Calculated properties

In the lab, Y2Si2O7 (C2/m) shows a linear thermal expansion coefficient of 4 10⁻⁶/K (powder, 293.15 to 1473.15 K, high-temperature X-ray diffraction). PET-OMAD-S (machine-learned potential) predicts that beta-yttrium disilicate (Y2Si2O7) (C2/m) has a mean coefficient of linear thermal expansion at T = 300 K of 1.432 ×10⁻⁶ K⁻¹, a Grüneisen constant γ at 300 K of 0.263, a Cp at 300 K of 191.6 J/(mol K) and a S_298.15 of 188.1 J/(mol K).
PBEsol predicts that cubic Ru₄HfSi₃ (Im3̄m) has a mean coefficient of linear thermal expansion at T = 300 K of 9.586 ×10⁻⁶ K⁻¹, a Grüneisen constant γ at 300 K of 2.659, a Cp at 300 K of 184.88 J/(mol K) and a S_298.15 of 219.12 J/(mol K).